DFT results

When BaBe₂NiB₂O₆F₂ [P3̄] is calculated with hybrid DFT (HSE06), the heat of formation is -2.9 eV/atom.
We ran DFT (r2SCAN) on Pd₇As₂Te [I4/mmm] and found that its ratio of absorption cross-section to particle volume for a small sphere suspended in water at wavelengths of 400 to 700 nm is 20 μm²/μm³ and its ratio of absorption cross-section to particle volume for a small sphere suspended in water at wavelengths of 700 to 1350 nm is 5.8 μm²/μm³.
We ran DFT (r2SCAN) on TiPd6Au [P4/mmm] and found that its interband contribution to ε2 at 0.5 eV is 59, its interband contribution to ε2 at 0.75 eV is 60, its interband contribution to ε2 at 1 eV is 38, its interband contribution to ε2 at 1.25 eV is 30, its interband contribution to ε2 at 1.5 eV is 37 and its interband contribution to ε2 at 2 eV is 40.
We ran DFT (r2SCAN) on UCuSn [P6₃/mmc] and found that its mean net atomic charge of U from Bader analysis is 1.37 e, its mean net atomic charge of Cu from Bader analysis is -0.48 e and its mean net atomic charge of Sn from Bader analysis is -0.88 e.
We ran DFT (r2SCAN) on Zr₂Al₄C₅ [R3̄m] (at 600 K) and found that its κ-weighted median phonon group velocity for transport along the most conductive direction is 2.8 km s⁻¹ and its κ-weighted median phonon lifetime for transport along the most conductive direction is 3.3 ps.
When Ni2GeO4 [Fd-3m] (gap: HSE06, wavelength: 205, period: 100, width: 30, height: 150) is calculated with Meep, on r2SCAN+U with the gap of HSE06, the wire-grid polarization extinction ratio (PER) at 205 nm is 25.9 dB and the TM transmittance of the wire grid at 205 nm is 37 %.
When a cubic GaP(110)/orthorhombic perovskite GdGaO₃(100) junction, coincidence cell 2 is calculated with r2SCAN+rVV10 with HSE06 band edges (remark: 4f levels left out), the valence-band offset (film minus the substrate) is 3.45 eV and the conduction-band offset (film minus the substrate) is -0.166 eV.
When BaTa₂O₆ [P4/mmm] is calculated with DFT (LDA), the lowest zone-center optical phonon frequency (negative if imaginary) is 69.51 cm-1.
We ran hybrid DFT (HSE06) on BaSnOTe [Pnma] and found that its calculated minimum direct band gap is 1.53 eV, its calculated electronic band gap Eg with SOC included is 1.44 eV and its calculated SOC-corrected minimum direct gap is 1.44 eV.
When ordered InSe₀.₅S₀.₅ [R3m] is calculated with PET-MAD-S 1.6+D3(BJ) (machine-learned potential), the isotropic shear modulus μ (Hill approximation) is 16.48 GPa, the E_Hill is 42.06 GPa, the C11 is 75.86 GPa, the C12 is 26.80 GPa, the C13 is 13.55 GPa and the C33 is 40.51 GPa.
When Ca₃Cu₄Zn₄ [Immm] is calculated with DFT (r2SCAN), the heat of formation is -0.2 eV/atom.
We ran DFT (r2SCAN) on CaCd₂As₂ [P3̄m1] and found that its volume per atom is 24 Å^3/atom. In the lab, it shows a volume of 23.99 Å³/atom (diffraction).